{"formula": "CsNaMgO2", "sg": "C2/c", "xc": "HSE", "computed minimum direct energy gap [eV]": 4.74}
{"formula": "Ni2Pd2Be3Al", "sg": "P4/mmm", "xc": "r²SCAN", "density [g/cm^3]": 7.46, "formation energy with respect to competing phases [meV/atom]": 54, "E_coh per atom [eV/atom]": 4.61, "DOS(EF) [per eV per atom]": 0.37}
{"formula": "CaMg4ZnP4", "sg": "P3m1", "xc": "r2SCAN+rVV10", "formation energy from the elements [eV/atom]": -0.89}
{"formula": "Ag", "sg": "Fm-3m", "case": "-2% biaxial strain in the (001) plane", "observed": "unstrained Ag (Fm-3m): volume 17.05 Å³/atom (293 K, diffraction)", "xc": "WC", "volume per atom [A^3/atom]": 16.8}
{"formula": "RbK2CuSi4", "sg": "Ama2", "xc": "r²SCAN", "volume per atom [A^3/atom]": 29.6}
{"formula": "InBNP", "sg": "P3m1", "xc": "LDA", "lowest optical-branch frequency at the BZ center (negative for an imaginary mode) [cm^-1]": 131.0}
{"formula": "Rb3AgO", "sg": "Pm-3m", "xc": "HSE", "volume per atom [A^3/atom]": 35.6}
{"formula": "Y2InN3", "sg": "P-3m1", "xc": "r2SCAN0", "computed electronic band gap [eV]": 3.36}
{"formula": "CaF2-type cobalt disilicide", "case": "uniaxial strain ε = +0.75% along [001]", "xc": "GFN1-xTB (tight binding)", "lowest optical-branch frequency at the BZ center (negative for an imaginary mode) [cm^-1]": 297.2}
{"formula": "NaInHfBr6", "sg": "R3", "xc": "r2SCAN+rVV10", "density [g/cm^3]": 4.73, "E_coh per atom [eV/atom]": 3.60}
{"formula": "CaPd2Zn3", "sg": "P6/mmm", "case": "wavelength: 532, thickness: 10", "xc": "GGA-PBEsol", "minimum plasma energy over polarizations [eV]": 5.10, "second-largest principal plasma energy ħω_p as a fraction of the largest": 0.67, "optical reflectance for 532 nm light [%]": 61, "plasmonic figure of merit −ε′/ε″ at 532 nm": 1.14, "L* colour parameter": 85, "a*": 2}
{"formula": "Li8Hg3S7", "sg": "C2/m", "xc": "r²SCAN", "net magnetic moment μ [μ_B/atom]": 0.00}